## La3Pt4In7 [C2/m]
r²SCAN results
volume: 23.2 Å³/atom

## Zr2AlSb3 [P-4m2]
r²SCAN results
volume: 22.7 Å³/atom

## SrTaNO2 [Ima2], -3% biaxial strain parallel to (001)
HSE results
volume: 12.6 Å³/atom

## NpPd2Au3 [Imm2]
r²SCAN results
volume: 18.9 Å³/atom

## Ba3In4Bi2 [C2/m]
r²SCAN+rVV10 results
volume: 35.0 Å³/atom

## SrAl2PbO6 [R32]
DFT-LDA results
volume: 10.3 Å³/atom

## Y2MgZrO6 [P21/c]
r²SCAN results
volume: 12.2 Å³/atom

## HfSiO4 [P4/nbm]
rMS-RPBEl results
volume: 9.7 Å³/atom
lab value: HfSiO4 (I41/amd): volume = 10.73 Å³/atom (diffraction)

## Sc2Br4ICl [Cm]
r²SCAN+D3(BJ) results
volume: 31.3 Å³/atom

## TaTiSi [Fmmm]
PET-OMat-S (machine-learned potential) results
volume: 15.9 Å³/atom

## Mg4La4N4SO3 [Cm], +3% biaxial strain parallel to (001)
PET-OMAD-S+D3(BJ) (machine-learned potential) results
volume: 17.3 Å³/atom

## Ta2Se3 [P21/m], -1% biaxial strain parallel to (010)
GGA-PBEsol results
volume: 19.1 Å³/atom

## Hf2TaIr [P4/mmm]
r²SCAN results
volume: 18.5 Å³/atom

## NbPt6Ga [P4/mmm]
BEEF-vdW results
volume: 15.9 Å³/atom

## Ni2TiO5 [P-1]
r²SCAN+U results
volume: 10.7 Å³/atom

## ordered W0.5Mo0.5O3 [Amm2]
r²SCAN results
volume: 14.1 Å³/atom

## CsTlI4 [P21/c]
r²SCAN+rVV10 results
volume: 45.9 Å³/atom

## La2TeO6 [P1]
r²SCAN results
volume: 15.3 Å³/atom

## cubic spinel Zn2GeO4 [Fd-3m]
r²SCAN results
volume: 10.3 Å³/atom
lab value: Zn2GeO4 (R-3): volume = 13.41 Å³/atom (diffraction)

## CaCu9Ga2 [I41/amd]
r²SCAN results
volume: 13.8 Å³/atom

## Rb2PaPuO6 [P4/mmm]
r²SCAN results
volume: 16.3 Å³/atom

## HfWFe4 [F-43m]
r²SCAN results
volume: 13.7 Å³/atom

## tetragonal zircon BiVO4 [I41/amd], -2.4% biaxial strain parallel to (001)
PET-OMat-S (machine-learned potential) results
volume: 14.4 Å³/atom
lab value: unstrained BiVO4 (I41/amd): volume = 14.63 Å³/atom (diffraction)

## Cs2Sr2AsSb [P4mm]
SevenNet-0 (machine-learned potential) results
remark: doubtful: it relaxed to a cell whose proportions differ from the given one's by over 8%
volume: 45.6 Å³/atom